Simulation summary

Within r2SCAN with HSE06 band edges, the Mg self-interstitial (Mgᵢ) in Mg₂SeS (R3̄m, No. 166) (remark: further charges may be stable) is found to have an unpaired electron count at charge +2 of 0.00 and an unpaired electron count at charge +1 of 1.
ZnHfCl₆ (P3̄1c, No. 163) was studied in r2SCAN+rVV10, where its ab-plane hole mass equals 4.1 m₀ and its m*_h,∥c equals 14 m₀.
FeCoP2 (Pmc21) was studied in DFT-r2SCAN, where its ρλ product along the least favorable axis equals 44.7 ×10⁻¹⁶ Ω m² and its current spin polarization equals 30 %.
Within r2SCAN+U, AgFeF₅ (C2/c, No. 15) is found to have an average second-order on-site IFC of Ag atoms of 212 N/m, an average second-order on-site IFC of Fe atoms of 329 N/m and an average second-order on-site IFC of F atoms of 114 N/m.
Within DFT-r2SCAN, K₃Tl₃SnO₈ (R3̄m, No. 166) (T/K = 300) is found to have a median heat-carrier MFP of 23 nm, a median heat-carrier speed of 2.3 km/s and a median τ_ph (heat carriers) of 9.2 ps.
SrSc₂Zn₉ (R3̄m, No. 166) was studied in DFT-r2SCAN, where its energy width ΔE of the hyperbolic window equals 0.00 eV and its average imaginary part of the interband relative permittivity (800–2500 nm) equals 46.
a Ru₂B₃ (101̄1) [P6₃/mmc]/SiSe₂ (010) [Ibam] junction was studied in r2SCAN+rVV10, where its minimum atom–atom distance between film and substrate equals 2.41 Å and its interface dipole (ID) equals 0.42 eV.
NbPt₂ (Immm, No. 71) (uniaxial strain ε = +1% along [010]) was studied in optB86b-vdW, where its volume equals 16.0 Å³/atom. When unstrained NbPt2 (Immm) is measured, the volume is 15.60 Å³/atom (diffraction).
Within DFT-r2SCAN, Co3Pt (C2/m) is found to have an unscreened Drude plasma frequency ħω_p of 6.47 eV, a lowest bare plasma energy over all polarisations of 6.08 eV, a localized surface plasmon resonance quality factor −ε_1/ε_2 at 633 nm of 0.50, a solar absorptivity of the opaque material of 29 %, a visible light transmittance of a 10 nm film of 19 % and an energy width ΔE of the hyperbolic window of 0.00 eV.
Pb₂W₂N₅ (C2/m, No. 12) was studied in PET-OMAD-S (machine-learned potential), where its B_0 equals 82 GPa.
Electrons in DyCl3 (Cmcm) was studied in DFT-HSE06, where its S (900 K, doping 1e+18 cm⁻³) equals -651 μV K⁻¹, its S (900 K, doping 1e+19 cm⁻³) equals -453 μV K⁻¹, its S (900 K, doping 1e+20 cm⁻³) equals -260 μV K⁻¹ and its S (900 K, doping 1e+21 cm⁻³) equals -102 μV K⁻¹.
CdZnTe₂ (I4̄2d, No. 122) was studied in vdW-DF-C09, where its relative total energy (R3m phase taken as zero) equals -13.29 meV atom⁻¹.
the Sn (100)–ZnO (112̄0) interface was studied in r2SCAN+rVV10 (remark: this method failed a lab check: a work of adhesion's change between two substrates), where its W_sep equals 0.890 J/m2 and its interfacial work of adhesion (bounded above by 2γ of the metal) equals 0.886 J/m2.
GaIn₃As₄ (P2/m, No. 10) was studied in DFT-r2SCAN, where its softest optical mode frequency at q = 0 (negative if unstable) equals 34.89 cm⁻¹.
Within r2SCAN+rVV10, C₁₆H₁₂BrNO₅S (P1̄, No. 2) is found to have an energy above the convex hull of 287 meV atom⁻¹, an E_coh of 5.09 eV/atom and a crystal density of 1.80 g/cc.
Ca₄Fe₁₄O₂₅ (R32, No. 155) was studied in r2SCANh, where its calculated smallest direct band-gap energy E_g,dir equals 2.38 eV, its crystal density equals 4.56 g/cc and its energy above the convex hull of competing phases equals 14 meV atom⁻¹.
Within DFT-r2SCAN, BaPd₂SnAs (P4/nmm, No. 129) is found to have a Sn 5p electron count per atom (filled states) of 2.8, a mean energy of the filled tin 5p states measured from the Fermi level of -2.87 eV, an As 4s electron count per atom (filled states) of 1.7, a mean energy of the filled arsenic 4s states measured from the Fermi level of -11.12 eV, an As 4p electron count per atom (filled states) of 3.9 and a mean energy of the filled arsenic 4p states measured from the Fermi level of -3.21 eV.
Within DFT-HSE06, Mn2SiO4 (Fddd) is found to have a calculated smallest direct band-gap energy E_g,dir of 3.74 eV, a crystal density of 4.25 g/cc and an energy above the convex hull of competing phases of 23 meV atom⁻¹. Experimentally, Mn2SiO4 (tephroite, Pnma) has a density of 4.1 g/cm³ (mineral specific gravity).
V₂S₃Te (P3m1, No. 156) (same cell size and shape as Ge₂S₃Te) was studied in r2SCAN+rVV10, where its average distance from each atom to its closest neighbor equals 2.444 Å and its mean first-shell distance at the V site equals 2.383 Å.
Within DFT-r2SCAN, Ti₈MnGa₂ (Immm, No. 71) is found to have a Ti 3d electron count per atom (filled states) of 2.9, a mean energy of the filled titanium 3d states measured from the Fermi level of -1.45 eV, a Mn 3d electron count per atom (filled states) of 6.0, a mean energy of the filled manganese 3d states measured from the Fermi level of -2.03 eV, a Ga 4s electron count per atom (filled states) of 1.2 and a mean energy of the filled gallium 4s states measured from the Fermi level of -6.92 eV.
VFe₄AlSi₂ (R3̄m, No. 166) (under biaxial strain of -2.25% in the (101̄0) plane) was studied in DFT-PBEsol, where its softest optical mode frequency at q = 0 (negative if unstable) equals 197.8 cm⁻¹.
Within DFT-HSE06, HgIn2Se3 (Pmma) is found to have a calculated smallest direct band-gap energy E_g,dir of 1.19 eV and a calculated band gap with SOC of 1.17 eV.
MgIr₅Ga₄ (P4/mmm, No. 123) was studied in DFT-r2SCAN, where its electronic DOS at the Fermi energy equals 0.15 per eV per atom.
YCuSnS₃ (P2₁/m, No. 11) was studied in r2SCAN shifted to the HSE06 gap, where its calculated absorption edge offset above E_g equals 0.44 eV, its direct absorption onset at α = 10 μm⁻¹ equals 3.18 eV, its coefficient of direct absorption for 589 nm light equals 0.00 per μm and its η_max of an ideal 0.5 μm thick solar cell (direct transitions only) equals 10.1 %.